First-principles data

Q: What does r2SCAN + spin-orbit coupling give for electrons in Sr4MgRe2O12 (strontium magnesium rhenium oxide) (R-3m)?
A: The Seebeck coefficient S at T = 900 K and doping concentration 1e+18 cm⁻³ is -810 μV K⁻¹, the Seebeck coefficient S at T = 900 K and doping concentration 1e+19 cm⁻³ is -612 μV K⁻¹, the Seebeck coefficient S at T = 900 K and doping concentration 1e+20 cm⁻³ is -413 μV K⁻¹ and the Seebeck coefficient S at T = 900 K and doping concentration 1e+21 cm⁻³ is -214 μV K⁻¹.

Q: What does hybrid DFT (HSE06) give for Sn3S4 (tin sulfide) (C2/m)?
A: The calculated bandgap is 0.74 eV.

Task: estimate the hybrid DFT (HSE06) result for Al_Zr in burpalite (Na2CaZrSi2O7F2) (remark: further charges may be stable).
Answer: trap level Et − Ev (0/-) 1.02 eV and trap depth Ec − Et (0/-) 5.72 eV

Q: What does r2SCAN+rVV10 with HSE06 band edges give for P-3m1 La2O3(0001) contacted by P-6m2 WN(10-10) (remark: this method failed a lab check: a barrier's change between two metals on one substrate)?
A: The electron barrier height is 2.79 eV and the hole barrier height is 2.48 eV.

Q: What does DFT (r2SCAN) give for the Cd2Si(P2O7)2 (100) surface (C2/c) (outermost layer Cd, subsurface O)?
A: The E_surf is 0.74 J m-2.

Task: estimate the r2SCAN+rVV10 result for amorphous Ge35Sb14Se51 (remark: a learned potential made the glass).
Answer: harmonic cV at 500 K 0.296 J g⁻¹ K⁻¹ and harmonic cV at 600 K 0.298 J g⁻¹ K⁻¹

Q: What does r2SCAN shifted to the HSE06 gap give for Ba2EuSbO6 (Fm-3m)?
A: The direct absorption edge (α = 10 μm⁻¹) is 4.00 eV, the direct contribution to the absorption coefficient at 589 nm is 0.00 per μm and the theoretical maximum power conversion efficiency of a 0.5 μm thick solar cell from direct absorption is 0.4 %.

Q: What does r2SCAN+rVV10 give for Ba5PbS6 (barium lead sulfide) (C2/m)?
A: The electron effective mass m* is 0.47 m_0.

Q: What does r2SCAN+rVV10 give for R-3m PdCoO2(0001)/I-42m Ag2ZnSnS4(103) (remark: this method failed a lab check: work of separation)?
A: The work of separation per unit area is 2.66 J m-2.

Task: estimate the r2SCAN+rVV10 result for RbAmS2 (R-3m).
Answer: magnetic moment at the Am site 5.88 μB and magnetic moment at the S site -0.12 μB

Task: estimate the DFT (r2SCAN) result for CsCl-type FeSi.
Answer: average volume per atom 10.1 Å3/atom

Q: What does r2SCAN+U give for Zr9VO20 (zirconium vanadium oxide) (P1)?
A: The second-order elastic constant C11 is 228 GPa, the second-order elastic constant C12 is 117 GPa, the second-order elastic constant C13 is 96.0 GPa, the second-order elastic constant C22 is 297 GPa, the second-order elastic constant C23 is 119 GPa and the second-order elastic constant C33 is 283 GPa.

Task: estimate the hybrid DFT (HSE06) result for RhRuO4 (rhodium ruthenium oxide) (I41md).
Answer: calculated bandgap 0.38 eV

Task: estimate the DFT (r2SCAN) result for Ag2CoAl3 intermetallic (P4/mmm) (on the lattice of Ir2CoAl3).
Answer: lowest q = 0 optical phonon frequency ν_opt (minus sign if imaginary) 104.6 cm⁻¹

Q: What does r2SCAN with HSE06 band edges give for Sn_Na in NASICON-type NaSn2(PO4)3 (R-3c) (in the growth that favours it most) (remark: further charges may be stable)?
A: The formation energy E_f of the defect with charge +3 for a Fermi level at the top of the valence band is -3.71 eV, the formation energy E_f of the defect with charge +2 for a Fermi level at the top of the valence band is -3.12 eV and the formation energy E_f of the defect with charge +1 for a Fermi level at the top of the valence band is -2.39 eV.

Q: What does r2SCAN+rVV10 give for P-6m2 WC(11-20)/C2/c Nb2O5(100)?
A: The shortest nearest-neighbor distance across the interface is 2.00 Å and the interfacial dipole energy is -0.30 eV.

Q: What does DFT (r2SCAN) give for Ca2HoSbO6 (R3)?
A: The number of 5d electrons per holmium atom in filled states is 1.3, the centre of gravity of the occupied Ho 5d states with respect to the top of the valence band is -2.19 eV, the number of 5s electrons per antimony atom in filled states is 0.7, the centre of gravity of the occupied Sb 5s states with respect to the top of the valence band is -7.00 eV, the number of 5p electrons per antimony atom in filled states is 1.1 and the centre of gravity of the occupied Sb 5p states with respect to the top of the valence band is -3.83 eV.

Task: estimate the r2SCAN+rVV10 result for CuAu(101) on VB(111) (CrB structure).
Answer: interface separation energy 2.90 J m-2 and interface spacing 1.87 Å

When unstrained SrO (Fm-3m) is measured, the refractive index is 1.87 (at 589.3 nm, 293 K).
Task: estimate the HSE06+BSE result for rock-salt SrO (Fm-3m) (+3% biaxial strain in the (110) plane, other dimensions held).
Answer: binding energy Eb of the lowest-energy direct exciton 0.418 eV, lowest bright exciton energy 4.422 eV and refractive index at 589 nm including excitonic effects 2.076

Task: estimate the hybrid DFT (HSE06) result for Sr on La's site in amorphous La2Si2O7 (remark: this method missed its lab check; a learned potential made the glass).
Answer: std. dev. over sites, vertical level vs. VBM, 0 → -1 0.32 eV

When CuFeO2 (R-3m) is measured, the C12 is 110 GPa (100 K, ultrasonic sound velocity).
Task: estimate the r2SCAN+U result for delafossite CuFeO2 (R-3m).
Answer: second-order elastic constant C11 221 GPa, second-order elastic constant C12 82.7 GPa, second-order elastic constant C13 120 GPa, second-order elastic constant C33 465 GPa, second-order elastic constant C44 25.0 GPa and second-order elastic constant C14 -0.4 GPa

Task: estimate the r2SCAN+rVV10 result for Sr2CoIr (R3m).
Answer: Co-site μ_spin magnitude (incl. SOC) 1.59 μB and Ir-site μ_spin magnitude (incl. SOC) 0.41 μB

Task: estimate the DFT (r2SCAN) result for Cs2H2As2O7 (C2/c).
Answer: formation energy relative to the convex hull 0.0 meV atom⁻¹, cohesive energy of the solid 3.99 eV per atom and volumetric mass density 3.93 g/cm^3

Task: estimate the DFT (r2SCAN) result for Na2AgNpS4 (P2/m).
Answer: calculated Eg (with SOC) 0.00 eV

Task: estimate the DFT (r2SCAN) result for GdRe4Si2 (Pnnm).
Answer: bulk modulus K 251 GPa

Task: estimate the hybrid DFT (HSE06) result for Hf2TaS2Se4 (P3m1) (+1.6% uniaxial strain along [0001], other dimensions held).
Answer: N(E) within ~0.2 eV of EF 0.210 states/eV per atom

Task: estimate the DFT (r2SCAN) result for In3ScO6 (indium scandium oxide) (R-3) (on the lattice of Y3ScO6).
Answer: electron effective mass m* 0.24 m_0

Q: What does DFT (r2SCAN) give for a (10-11) slab of KSnAs (potassium tin arsenide) (P63mc) (remark: may be polar)?
A: The E_surf is 0.53 J m-2.

Q: What does rev-vdW-DF2 give for V_S^0 (site 1 of 8) in Ti2SnPtS8 (titanium tin platinum sulfide) (P3m1) (36-atom cell) (remark: doubtful: the moment doesn't fit the electron count, so bands are partly filled on this k-mesh)?
A: The total spin magnetic moment of the cell is 1.853 μB and the maximum local spin moment is 0.478 μB.

Q: What does DFT-PBEsol give for Hf2C3 (hafnium carbide) (Cmcm) (on the lattice of Hf2B3)?
A: The R(589 nm) is 54.12 %, the n(589 nm) is 3.548, the 589 nm extinction coefficient is 3.201, the n(193 nm) is 1.872 and the 193 nm extinction coefficient is 2.232.

Q: What does DFT (r2SCAN) give for Cr4Al13Si4 (chromium aluminum silicide) (F-43m)?
A: The magnetic moment at the Cr site is 0.55 μB.

Q: What does r2SCAN + spin-orbit coupling give for I-Cu2WS4 (I-42m)?
A: The 900 K thermoelectric power (TEP) without doping is 408 μV K⁻¹.